Calculated properties

In2MgN4Sn in I-42m, on the lattice of MgGa2SnN4 by GW (G0W0 from r2SCAN) → theoretical band gap 1.91 eV
CNSc4 in C2/m, (010)-oriented surface, 4.9 Å film by HSE06 → theoretical band gap 0.00 eV
SSe2Zn3 in Cc by HSE06 → theoretical band gap 2.68 eV
HfPtS8Zr2 in P2/m by HSE06+D3(BJ) → theoretical band gap 1.79 eV
PbCrO4 in Pnma by HSE06 → theoretical band gap 2.92 eV [experimental value: PbCrO4 (monazite, monoclinic P21/n, P21/c): band gap 2.3 eV (optical absorption)]
ScCuZnIn in F-43m by r2SCAN → theoretical band gap 0.00 eV
NiAg6 in R-3m by r2SCAN → theoretical band gap 0.00 eV
FI2La, 2D sheet, two layers, parallel, I over La by HSE12 → theoretical band gap 4.12 eV